{"compound": "2H beta-gallium selenide", "method": "HSE06", "computed energy gap [eV]": 1.71, "measured": "band gap = 2.0 eV"}
{"compound": "tetragonal CaLa4Te5 (calcium lanthanum telluride)", "space_group": "I4/mmm, No. 139", "system": "(001) surface, 16.0 Å thick", "method": "HISS", "computed energy gap [eV]": 0.00}
{"compound": "trigonal ordered Mg0.5Zn0.5O", "space_group": "P3m1, No. 156", "system": "4:4 superlattice", "method": "HSE06", "computed energy gap [eV]": 3.00, "measured": "Mg0.5Zn0.5O (alloy): band gap = 4.5 eV (film, metastable solid solution)"}
{"compound": "SnSbF5", "space_group": "P1", "method": "HSEsol", "computed energy gap [eV]": 4.82}